Computed values

1. gamma-silicon nitride (space group Fd-3m, no. 227), under biaxial strain of -1% in the (001) plane: HSE06@PBE calculated smallest direct gap 4.627 eV; vs lab value: unstrained Si3N4 (cubic spinel, Fd-3m): band gap = 4.8 eV (powder, soft X-ray absorption and emission spectroscopy)
2. half-Heusler titanium nickel tin, at p = 2.5 GPa: GGA-PBE calculated smallest direct gap 1.217 eV
3. ordered Ge0.5Sn0.5O (space group Pma2, no. 28): GGA-PBE calculated smallest direct gap 2.200 eV
4. cadmium metastannate (CdSnO3) (space group C2/m, no. 12), (001) biaxial strain, ε∥ = -3%, ε⊥ = 0: HSE06@PBE calculated smallest direct gap 2.300 eV; vs lab value: unstrained CdSnO3 (Pnma): band gap = 3.0 eV (powder)
5. half-Heusler HfPtGe (space group F-43m), +2% biaxial strain in the (110) plane, other dimensions held: GGA-PBE calculated smallest direct gap 0.883 eV
6. GeSb2Se2Te2 (space group R3m, no. 160): HSE06 hybrid DFT calculated smallest direct gap 0.379 eV
7. Zn2SnGeO6 (space group R3, no. 146), under biaxial strain of -4.5% in the (0001) plane: GGA-PBEsol calculated smallest direct gap 1.250 eV
8. ScAlAs2 (space group P3m1): HSE06 hybrid DFT calculated smallest direct gap 2.483 eV
9. half-Heusler TiPtGe (space group F-43m): DFT-LDA calculated smallest direct gap 1.824 eV
10. SrGaSiH (space group P3m1, no. 156), (0001) biaxial strain, ε∥ = +3.6%, ε⊥ = 0: GGA-PBEsol (remark: doubtful) calculated smallest direct gap 0.527 eV
11. rocksalt magnesium oxide, under biaxial strain of -3.6% in the (111) plane: LAK calculated smallest direct gap 6.439 eV; vs lab value: unstrained MgO (rock salt, Fm-3m): band gap = 7.83 eV
12. wurtzite lithium iodide: GW (G0W0 from PBE) calculated smallest direct gap 6.291 eV; vs lab value: LiI (P63mc): optical gap = 6.12 eV (film, exciton spectrum)
13. ordered MgS0.25Se0.75 (space group Cm, no. 8): PBE+D3 calculated smallest direct gap 2.776 eV
14. rutile tin dioxide (space group P4_2/mnm, no. 136), under biaxial strain of +3% in the (001) plane: HSE06@PBE calculated smallest direct gap 2.436 eV; vs lab value: unstrained SnO2 (P42/mnm): band gap = 3.64 eV
15. ordered Mg0.5Cd0.5S (space group P3m1, no. 156), +3% uniaxial deformation along [0001], cell otherwise fixed: PBE0@PBE calculated smallest direct gap 3.534 eV
16. cubic gallium arsenide: PBE+D4 calculated smallest direct gap 0.478 eV; vs lab value: band gap = 1.43 eV (zincblende)
17. lead sulfide (PbS) (space group Fm-3m, no. 225), using the PbSe cell parameters: GGA-PBEsol calculated smallest direct gap 0.534 eV; vs lab value: unstrained PbS (rocksalt, Fm-3m): smallest direct gap = 0.41 eV (300 K)
18. smithsonite (zinc carbonate), at p = 10 GPa: GGA-PBE calculated smallest direct gap 4.718 eV
19. ordered Sn0.125Si0.875 (space group I-42m, no. 121), using the GeSi7 cell parameters: DFT-LDA calculated smallest direct gap 0.436 eV
20. CaSr2Bi2 (space group P-3m1, no. 164): HSE06@PBE calculated smallest direct gap 0.647 eV
21. ScAuGe (space group F-43m): GGA-PBE calculated smallest direct gap 0.622 eV
22. MgBe2As2 (space group P-3m1, no. 164), (11-20) surface, film thickness 11.3 Å: DFT-LDA calculated smallest direct gap 0.784 eV
23. ordered Ge0.25Si0.75 (space group C2/m, no. 12): HSE06 hybrid DFT calculated smallest direct gap 1.010 eV
24. ordered Hf0.5Ti0.5O2 (space group Pmn2_1, no. 31), (001) biaxial strain, ε∥ = +2.25%, ε⊥ = 0: GGA-PBE calculated smallest direct gap 3.288 eV
25. 2H-ScCuO2, under biaxial strain of +0.8% in the (0001) plane: GLLB-SC calculated smallest direct gap 4.686 eV; vs lab value: unstrained ScCuO2 (3-layer polytype, R-3m): optical gap = 3.88 eV (powder, UV-vis absorption spectra)
26. Ga5AlP6 (space group C222, no. 21): HSE06@PBE calculated smallest direct gap 2.294 eV
27. cubic boron arsenide (space group F-43m, no. 216), under biaxial strain of -0.8% in the (111) plane: PBE0 calculated smallest direct gap 4.734 eV; vs lab value: unstrained BAs (zinc blende, F-43m): smallest direct gap = 4.12 eV (300 K, spectroscopic ellipsometry)
28. buetschliite (K2CaC2O6): HSE06@PBE calculated smallest direct gap 6.541 eV
29. 2H-zinc sulfide, at p = 5 GPa: HSE06@PBE calculated smallest direct gap 3.760 eV; vs lab value: ZnS (2H, P63mc) at ambient pressure: band gap = 3.91 eV (2 K, gap at Gamma)
30. zinc telluride (ZnTe) (space group F-43m, no. 216), +2% [111] uniaxial strain: GGA-PBEsol calculated smallest direct gap 1.145 eV; vs lab value: unstrained ZnTe (F-43m): band gap = 2.28 eV (298 K)
31. Zn2SSe (space group P3m1), (11-20) surface, 7.9 Å film: HSE06 hybrid DFT calculated smallest direct gap 3.413 eV
32. Ba2ZnN2 (space group I4/mmm, no. 139): HSE06@PBE calculated smallest direct gap 1.401 eV